First-principles data

## amorphous Se-As-Sn (25 at.% As and 7 at.% Sn, balance Se)
r2SCAN+rVV10 results
remark: a learned potential made the glass
electronic dielectric constant: 7.99
static dielectric constant: 11.4

## Pd5Si in C2/m
DFT (r2SCAN) results
C11: 276 GPa
C12: 126 GPa
C13: 124 GPa
C22: 246 GPa
C23: 156 GPa
C33: 236 GPa

## Sr3Al4O9 in P-1
DFT (r2SCAN) results
optical dielectric constant: 2.81
ionic permittivity: 5.47
optical index n: 1.68
birefringence: 0.007
reflectance in the transparent region below the gap: 0.064
electronic polarizability: 20.7 Å³ per formula unit

## r-boron nitride, applied [1-100]–[11-20] shear of +4.5%
r2SCAN+rVV10 results
theoretical E_gap: 4.37 eV
lab value: unstrained BN (3-layer polytype, R3m): optical gap = 5.95 eV (8 K, micro-photoluminescence)

## BaHf2O5 in C2/m, Hf antisite on the Ba site, lattice site 4i, frac. coords [0.15, 0, 0.5]
hybrid DFT (HSE06) results
remark: further charges may be stable
double donor level (+2/+1) above Ev: 4.49 eV
double donor level (+2/+1) below Ec: 0.62 eV

## rhombohedral RbErO2(0001) on top of hexagonal BN(0001)
r2SCAN+rVV10 with HSE06 band edges results
remark: 4f levels left out
Ev(RbErO2) - Ev(BN): 4.50 eV
Ec(RbErO2) - Ec(BN): 4.07 eV

## rhombohedral BiAlO3 in R3c
r2SCAN+rVV10 results
formation energy from the elements: -2.34 eV/atom

## Cs2MgSiS4 in C2
a hybrid's calculation of manganese's light (HSE06 ΔSCF on r2SCAN+U's structure, scaled to measurement) results
emission energy Eem of Mn²⁺: 1.7 eV

## MgHgSeS in R3m
r2SCAN+rVV10 results
electric field gradient (EFG) Vzz at sulfur nuclei: 5.07 ×10²¹ V/m²
asymmetry parameter η of the S EFG tensor: 0.00
absolute value of eQV_zz/h at the sulfur nucleus: 8.50 MHz
highest nuclear quadrupole resonance frequency of sulfur: 4.25 MHz

## Ba2Zn4Ga3Ge in P-4m2
DFT (r2SCAN) results
electric field gradient (EFG) Vzz at barium nuclei: 3.32 ×10²¹ V/m²
asymmetry parameter η of the Ba EFG tensor: 0.80
absolute value of eQV_zz/h at the barium nucleus: 18.9 MHz
highest nuclear quadrupole resonance frequency of barium: 10.4 MHz
electric field gradient (EFG) Vzz at germanium nuclei: -9.60 ×10²¹ V/m²
asymmetry parameter η of the Ge EFG tensor: 0.00

## K2Mn3I8 in C2/m
r2SCAN+U+rVV10 results
E_above_hull: 40 meV/atom
mass density: 4.13 g/cc
SOC-corrected formation energy: -1.052 eV/atom

## Sc2MgFeC in P4/mmm
DFT (r2SCAN) results
electric field gradient (EFG) Vzz at scandium nuclei: -7.26 ×10²¹ V/m²
asymmetry parameter η of the Sc EFG tensor: 0.39
absolute value of eQV_zz/h at the scandium nucleus: 38.6 MHz
highest nuclear quadrupole resonance frequency of scandium: 8.15 MHz
electric field gradient (EFG) Vzz at magnesium nuclei: -0.74 ×10²¹ V/m²
asymmetry parameter η of the Mg EFG tensor: 0.00